Simulation summary

| crystal | symmetry | case | theory | remark | result | observed |
|---|---|---|---|---|---|---|
| Ga5As4Sb | I-4m2 | - | DFT-PBEsol | - | lowest optical phonon at the zone centre (negative if imaginary) 48.21 cm⁻¹ | - |
| La2O2(O2) | C2/m | - | DFT-r2SCAN | - | field gradient Vzz (La) 11.1 ×10²¹ V/m²; field gradient's asymmetry (La) 0.03; quadrupole coupling size (La) 55.5 MHz; highest NQR line (La) 11.9 MHz | - |
| C20H14Cl2 | P21/c | - | r2SCAN with spin–orbit coupling | - | valence spin splitting 0.00 meV; valence spin splitting coefficient α 0.00 eV Å; conduction spin splitting 0.00 meV; conduction spin splitting coefficient α 0.00 eV Å | - |
| CuGa2AsS2 | I-4m2 | As vacancy, in the growth that favours it most | r2SCAN with HSE06 band edges | - | formation energy with Fermi level at valence band top (charge +1) 1.58 eV; formation energy with Fermi level at valence band top (charge -1) 2.25 eV; formation energy with Fermi level at valence band top (charge -2) 3.73 eV; formation energy with Fermi level at valence band top (charge -3) 5.47 eV | - |
| Bi2Ta2O7 | Fd-3m | on the lattice of Bi2Ir2O7 | DFT-PBEsol | - | computed band gap 0.0 eV | - |
| HfRu4Zr5 | P4/mmm, no. 123 | - | PET-OMAD-S (machine-learned potential) | - | bulk modulus 149 GPa | - |
| NbV4In | F-43m | neutral Nb-on-In antisite, 24-atom cell, from the pure elements | DFT-PBEsol | - | defect formation energy -0.7 eV | - |
| GaInTe3 | Cmc2_1, no. 36 | +4.5% axial strain along [100] at fixed cross-section | r2SCAN+D3(BJ) | - | lowest optical phonon at the zone centre (negative if imaginary) 21.63 cm⁻¹ | - |
| glassy La0.54Hf0.46O1.37N0.24 | - | - | r2SCAN+rVV10 | a learned potential made the glass | harmonic heat capacity (500 K) 0.328 J/(g K); harmonic heat capacity (600 K) 0.336 J/(g K) | - |
| Hf4AlN2 | Cmcm | - | DFT-r2SCAN | - | interband ε2 (0.5 eV) 41; interband ε2 (0.75 eV) 33; interband ε2 (1 eV) 29; interband ε2 (1.25 eV) 22; interband ε2 (1.5 eV) 23; interband ε2 (2 eV) 17 | - |
| BaN2Zn2 | I4_1/amd, no. 141 | temperature: 300 | derived from AMSET without the carriers' screening of phonons (r2SCAN's bands fitted to HSE06's, with spin-orbit coupling), and from the phonons' Boltzmann equation (r2SCAN) | - | peak figure of merit with holes at 600 K for the lattice scaled from 300 K 0.16 | - |
| ThCr2Si2-type BaRu2As2 | I4/mmm | - | DFT-r2SCAN | - | plasma energy (a) 3.3 eV; plasma energy (c) 2.3 eV | - |
| PSnTe2Y4 | P2/m, no. 10 | Se on the Te site (SeTe) (site 1 of 2), site fraction 1/8 | rMS-RPBEl | - | density of states within about 0.4 eV of the Fermi level 0.298 states/eV per atom | - |
| Sr2Rh3CuGa4 | P-4m2 | - | DFT-r2SCAN | - | quadrupole coupling size (Cu) 25.7 MHz; highest NQR line (Cu) 12.8 MHz | - |
| Co6GeSi | P4/mmm, no. 123 | - | DFT-r2SCAN | - | energy of formation -0.1 eV/atom | - |
| CuInTe2 | I-42d | interstitial H | r2SCAN+rVV10, against HSE06's band edges | - | defect's donor level, below the conduction-band bottom 0.49 eV; defect's acceptor level, above the valence-band top 0.53 eV; defect's deepest level, from the nearer band edge 0.49 eV; formation energy of interstitial H⁺ at the valence-band top 1.47 eV | - |
| Cr3Sb8W | P422, no. 89 | - | optPBE-vdW | - | density of states within about 0.4 eV of the Fermi level 0.651 states/eV per atom; spin polarisation near the Fermi level 29.94 %; largest spin moment on one atom 2.992 μB | - |
| SrSnO3 | P21/c | - | DFT-HSE06 | - | computed band gap 4.1 eV | SrSnO3 (Pnma): band gap = 3.9 eV (powder, 295 K, UV-Vis-NIR reflectance) |
| F5RaSc | Cmcm, no. 63 | - | DFT-r2SCAN | - | distance to the next valence band 0.01 eV | - |
| Au2Ba3Sr2 | C2/m, no. 12 | - | DFT-r2SCAN | - | field gradient Vzz (Sr) 4.25 ×10²¹ V/m²; field gradient's asymmetry (Sr) 0.00; quadrupole coupling size (Sr) 31.3 MHz; highest NQR line (Sr) 5.22 MHz | - |
| Hf2Co6B | Fm-3m | - | DFT-r2SCAN | - | nearest neighbours (Co–B) 1.95 Å; nearest neighbours (Hf–Co) 2.65 Å | - |
| rock-salt americium antimonide | - | - | r2SCAN+rVV10 | - | reflectance (450 nm) 30 %; reflectance (550 nm) 30 %; reflectance (633 nm) 30 %; reflectance (650 nm) 30 % | - |
| O4RbSTl | Cmcm, no. 63 | - | DFT-r2SCAN | - | field gradient Vzz (S) -0.78 ×10²¹ V/m²; field gradient's asymmetry (S) 0.87; quadrupole coupling size (S) 1.31 MHz; highest NQR line (S) 0.732 MHz | - |
| cubic iron germanide | - | - | DFT-r2SCAN | - | energy of formation 0.1 eV/atom | - |
| Cu3F2O2 | P2_1/c, no. 14 | at 300 kelvin | DFT-r2SCAN | - | frequency below which heat is carried (50%) 49 cm-1; frequency below which heat is carried (90%) 145 cm-1 | - |
| YSc2AuN | P4/mmm | - | DFT-r2SCAN | - | net moment 0.2 μB/atom | - |
| Li2Ni3Zn4 | P-3m1 | (10-12) surface, no spin | DFT-r2SCAN | - | surface energy 1.4 J/m2 | - |
| Ca2PdPt | Fm-3m, no. 225 | - | DFT-PBEsol | without LO-TO splitting | top optical phonon 227 cm-1 | - |
| Au2K6ORb2 | P-31m, no. 162 | - | DFT-r2SCAN | - | daylight through a 10 nm film 90 %; width of hyperbolic range 0.00 eV; mean interband ε2 from 800 to 2500 nm 8.9 | - |
| AlIn3Ti6Zn2 | I4mm, no. 107 | - | DFT-r2SCAN | - | volume 17 Å³/atom | - |
| Zn2LaAuTe4 | P2/m | - | DFT-PBEsol | - | density of states within about 0.2 eV of the Fermi level 0.297 states/eV per atom | - |
| AlRhTiV | F-43m, no. 216 | - | DFT-r2SCAN | - | energy above hull 0.0 meV/atom; cohesive energy 5.37 eV/atom; density 6.54 g/cm³ | - |